With r²SCAN+rVV10, we obtain for monoclinic Cd2PbRb2Se4 in C2/m a calculated energy band gap of 1.57 eV.

Calculations on rhombohedral ZrPbPI in R3m with sX-LDA yield a calculated energy band gap of 0.00 eV.

With sX-LDA, we obtain for orthorhombic CdK2SiTe4 in Fmm2 a calculated energy band gap of 1.02 eV.

With HSE06 hybrid DFT, we obtain for AgInSe2 in P3m1 a calculated energy band gap of 0.00 eV. As measured, AgInSe2 (chalcopyrite, I-42d) has a band gap of 1.24 eV.

Calculations on triclinic C26H28O4 in P-1 with HSE06 hybrid DFT yield a calculated energy band gap of 3.39 eV.

With HSE06 hybrid DFT, we obtain for cubic PbRh3H in Pm-3m a calculated energy band gap of 0.00 eV.

Calculations on monoclinic Cu3CoP4O16 in Pm with HSE06 hybrid DFT yield a calculated energy band gap of 1.26 eV.

Calculations on tetragonal NpBaKS4 in I4mm with r²SCAN+rVV10 yield a calculated energy band gap of 0.75 eV.

With DD-RSH-CAM with spin-orbit coupling, we obtain for monoclinic Na2Y2P2O12S in Cc a calculated energy band gap of 9.55 eV.

Calculations on monoclinic GdTl2P2S7 in C2/m with HSE06 hybrid DFT yield a calculated energy band gap of 3.00 eV.

Calculations on tetragonal Mg4CsAsP2 in P4/mmm with HSE06 hybrid DFT yield a calculated energy band gap of 1.85 eV.

With HSE12, we obtain for monoclinic KHS in P21/m a calculated energy band gap of 4.74 eV.

Calculations on Mn3Br7Cl in P3m1 with HSE06 hybrid DFT yield a calculated energy band gap of 0.00 eV.

With HSE06 hybrid DFT, we obtain for BaNd2Sc2O7 in P42/mnm (remark: 4f levels left out) a calculated energy band gap of 5.16 eV.

Calculations on Au2Al2Se3S in P1 with HSE06 hybrid DFT yield a calculated energy band gap of 1.37 eV.

Calculations on monoclinic CrMn3MgO8 in Cm with HSE06 hybrid DFT yield a calculated energy band gap of 2.33 eV.

With r2SCAN meta-GGA, we obtain for tetragonal In6P5As in P-4m2 a calculated energy band gap of 0.84 eV.

With HSE06 hybrid DFT, we obtain for tetragonal Au4Pd2Ba in I4/mmm a calculated energy band gap of 0.00 eV.

With r2SCAN meta-GGA, we obtain for Hf3ZrN2 in C2/m a calculated energy band gap of 0.00 eV.

Calculations on CaCl2-type CaBr2 in Pnnm with rev-vdW-DF2 yield a calculated energy band gap of 4.47 eV.

With HSE06 hybrid DFT, we obtain for trigonal Sr2BaCs3Cl9 in P-3m1 a calculated energy band gap of 6.22 eV.

With HSE06 hybrid DFT, we obtain for triclinic CuAg2AsO4 in P1 a calculated energy band gap of 1.10 eV.

Calculations on ilmenite-type MgGeO3 with HSE06 hybrid DFT yield a calculated energy band gap of 6.00 eV. When MgGeO3 (Pbca) is measured, the optical gap is 5.68 eV (polycrystal, 295 K, diffuse reflectance).

With r²SCANh, we obtain for monoclinic TaMgLaCaO6 in Pc a calculated energy band gap of 5.67 eV.

With HSE06 hybrid DFT, we obtain for hexagonal NaGeSb in P63mc (biaxially strained by +1% in the (0001) plane) a calculated energy band gap of 0.36 eV.

Calculations on monoclinic C6H4CdNO5P in P21/c with HSE06 hybrid DFT yield a calculated energy band gap of 3.90 eV.

With WC, we obtain for Ru5Au in P4/mmm (on the lattice of Pt5Au) a calculated energy band gap of 0.00 eV.

Calculations on ScHBr2 in P63/mmc with HSE06 hybrid DFT yield a calculated energy band gap of 3.53 eV.

Calculations on hexagonal ZrCaSe3 in P63/mmc with HSE06 hybrid DFT yield a calculated energy band gap of 0.00 eV.

With HSE06 hybrid DFT, we obtain for rhombohedral RhCuS2 in R-3m a calculated energy band gap of 1.66 eV.

With HSE06 hybrid DFT, we obtain for Sr3Bi4O9 in P3 a calculated energy band gap of 2.94 eV.

With B1WC, we obtain for ZrSiSe4 in I41/amd a calculated energy band gap of 1.67 eV.